First-principles data

When LiSiBO4 (I-4) is measured, the volume is 9.29 Å³/atom (diffraction). According to DFT (r2SCAN), LiSiBO4 in C2221 has a cell volume per atom of 9.4 Å3/atom.
At the DFT (r2SCAN) level, KNiTl(CN)2 in P4/mmm shows a cell volume per atom of 18.3 Å3/atom.
Measurements on CsPbI3 (Pnma) find a volume of 44.39 Å³/atom (293 K, diffraction). At the DFT (PBEsol) level, δ-caesium lead iodide shows a cell volume per atom of 43.8 Å3/atom.
When TiTe (P63/mmc) is measured, the volume is 20.34 Å³/atom (diffraction). According to r2SCAN+rVV10, NiAs-type TiTe in P63/mmc has a cell volume per atom of 21.1 Å3/atom.
According to DFT-LDA, LiCu2Al in Fm-3m has a cell volume per atom of 11.9 Å3/atom.
According to DFT (r2SCAN), Ca2Ti3O8 in C2/m has a cell volume per atom of 12.3 Å3/atom.
At the DFT (r2SCAN) level, Mg3Pt3SnGe2 in I-4m2 shows a cell volume per atom of 19.1 Å3/atom.
Measurements on CuGaO2 (R-3m) find a volume of 11.32 Å³/atom (diffraction). At the DFT (PBEsol) level, 2H-copper(I) gallium oxide in P63/mmc shows a cell volume per atom of 10.9 Å3/atom.
At the DFT (PBEsol) level, InAsAlP3 in P3m1 shows a cell volume per atom of 22.4 Å3/atom.
At the r2SCAN+rVV10 level, KBa(N3)2F in I4/mcm shows a cell volume per atom of 16.4 Å3/atom.
When Ag (P63/mmc) is measured, the volume is 18.04 Å³/atom (diffraction). At the DFT (r2SCAN) level, 4H hexagonal metallic silver shows a cell volume per atom of 17.3 Å3/atom.
Measurements on Ge (Fd-3m) find a volume of 22.63 Å³/atom (298 K, diffraction). According to Tersoff (force field), 2H-germanium has a cell volume per atom of 22.6 Å3/atom.